compound; space group; case; functional; remark; volume [Å³/atom]; expt.
tetragonal ErOs₂Si₂; I4/mmm; -; r²SCAN; -; 16.5; volume = 16.31 Å³/atom (diffraction)
tetragonal Ba₄CaMg; P4/mmm; -; r²SCAN; -; 54.7; -
cubic USi₃ (uranium trisilicide); Pm-3m; under biaxial strain of +0.5% in the (001) plane; HSE06; -; 15.9; unstrained USi3 (Pm-3m): volume = 16.44 Å³/atom (diffraction)
alpha″-Fe₈N; -; -; MACE-MPA-0 (machine-learned potential); -; 11.1; -
trigonal MoCr₃Al₂C₂; P3m1; -; r²SCAN+rVV10; -; 11.4; -
scheelite-type silver perrhenate; -; -; r²SCAN; -; 13.9; volume = 14.18 Å³/atom (297 K, diffraction)
tetragonal BaMgIn₃; I-4m2; -; r²SCAN+rVV10; -; 29.0; -
monoclinic ZnCdHg₄Se₂Te₄; C2; -; PBEsol; doubtful: it relaxed to a cell whose proportions differ from the given one's by over 8%; 27.9; -
hexagonal MgCdCu₃Sn; P6₃mc; -; PET-OMAD-S (machine-learned potential); -; 15.9; -
monoclinic Y₆In₂GaP₃; C2/m; under biaxial strain of -0.5% in the (010) plane; PBEsol; -; 24.5; -
tetragonal CsCd₂GaSe₄; I-42m; -; HSE06; -; 30.2; -
orthorhombic NbV₅CoRh; Pmm2; -; PET-OMat-S (machine-learned potential); -; 13.8; -
monoclinic Zr₂TiNi₄As₄; Pm; -; r²SCAN; -; 15.5; -
monoclinic Pd₁₃In₅; C2/m; -; r²SCAN; -; 16.2; -
triclinic MgZnGa₄; P-1; -; r²SCAN; -; 18.2; -
cubic Mn₂Co₂₁B₆; Fm-3m; under biaxial strain of +0.75% in the (001) plane; PBEsol; -; 9.4; -
orthorhombic BaCdPt₂In; F222; -; HSE06; -; 24.1; -
La4Be5B11O27F; P1; -; r²SCAN; -; 8.6; -
tetragonal Cu₃Ga; I4/mmm; -; r²SCAN; -; 12.1; -
orthorhombic Ca₁₁AlBi₉; Iba2; -; r²SCAN+rVV10; -; 30.9; -
trigonal TiMoS₂Te₂; P3m1; -; HSE06+D3(BJ); -; 20.5; -
orthorhombic Ca₅As₄; Cmce; -; r²SCAN+rVV10; -; 25.0; -
orthorhombic H₄Hg₂N₂BrCl; Pmm2; -; MACE-MPA-0+D3(BJ) (machine-learned potential); -; 16.3; -
Ir (iridium); -; +1.6% axial strain in the [110] direction; MEAM (force field); -; 14.3; unstrained Ir (Fm-3m): volume = 14.15 Å³/atom (diffraction)